C14H16N2O (space group P-1) by HSE06 => calculated band gap 3.2 eV
epsilon-Cu3Sb (space group Pmmn) by r2SCAN (remark: metallic, and in good metals electrons carry most of the heat) => bulk over shear modulus 3.87, longitudinal sound speed 3.84 km/s, transverse sound speed 1.68 km/s, mean sound speed 1.90 km/s, Debye temperature 232 K, minimum lattice thermal conductivity 0.67 W/(m K)
LiHgBO3 (space group P3) by r2SCAN => energy of formation -1.8 eV per atom
Ba2Cu4InGe3 (space group P-4m2) by r2SCAN => states at the Fermi level 0.48 per eV per atom
Sc4NiIrCu2 (space group R-3m) by r2SCAN => elastic constant (C11) 186 GPa, elastic constant (C12) 86.3 GPa, elastic constant (C13) 81.0 GPa, elastic constant (C33) 189 GPa, elastic constant (C44) 46.6 GPa, elastic constant (C14) -5.9 GPa
NdIr5 (space group P6/mmm), 193Ir Mössbauer spectrum by r2SCAN => mean isomer shift against Ir metal 0.76 mm/s
CaTe (space group P63/mmc) by r2SCAN+rVV10 => bulk modulus 32 GPa [lab value: CaTe (Fm-3m): bulk modulus 42 GPa (powder)]
Rb3K3CoF8 (space group R-3m) by r2SCAN+U => electron density of states mass 0.43 m_e, effective density of conduction states at 300 K 7e+18 per cm³, distance to the next conduction band of its spin 0.36 eV, distance to the conduction bottom of the other spin 0.06 eV, hole density of states mass 24 m_e, effective density of valence states at 300 K 3e+21 per cm³
ordered Ba0.5Ca0.5Al2O4 (space group Imm2) by r2SCAN => electron mass (along b) 0.41 m_e, electron mass (along c) 0.42 m_e, electron mass (along a) 0.46 m_e
Ra3PbS4 (space group Pmmm) by r2SCAN shifted to the HSE06 gap+SOC => refractive index at long wavelengths 2.43, electronic permittivity 5.89, refractive index at 589 nm 2.77, birefringence at long wavelengths 0.126, birefringence at 589 nm 0.435, onset of direct absorption at 1 per μm 2.31 eV
Na2InPaTe4 (space group P2/m) by r2SCAN+rVV10 => net moment 0.0 μB per atom
GaAl2P2As (space group P3m1) by HSE06 => calculated band gap 2.1 eV
Zr6Ni16Si7 (space group Fm-3m) by r2SCAN => plasma energy 1.9 eV, root mean square Fermi speed 0.18 ×10⁶ m/s, states of both spins at Fermi level 0.52 per eV per atom, electron phonon coupling lambda 0.24, transport electron phonon coupling 0.25, phonon energy below which half of the transport coupling lies 24 meV
Zr4CuP (space group P4/mcc) by r2SCAN => density 6.74 g/cm³, energy above competing phases 66 meV/atom, cohesive energy 5.62 eV/atom, states at Fermi level 0.81 per eV per atom
SmRhS3 (space group Pnma), carriers: electrons, per-atom: 0.1 by r2SCAN => superconducting temperature with 0.1 electrons per atom in r2SCAN 2.7 K, superconducting temperature by anisotropic theory with 0.1 electrons per atom in r2SCAN 3.0 K, electron-phonon coupling λ with 0.1 electrons per atom in r2SCAN 0.50, logarithmic mean energy of the phonons that couple with 0.1 electrons per atom in r2SCAN 21.9 meV
VBi (space group Pmma) by r2SCAN => mean field temperature 773 K, Curie Weiss temperature -1300 K, magnon bandwidth 519 meV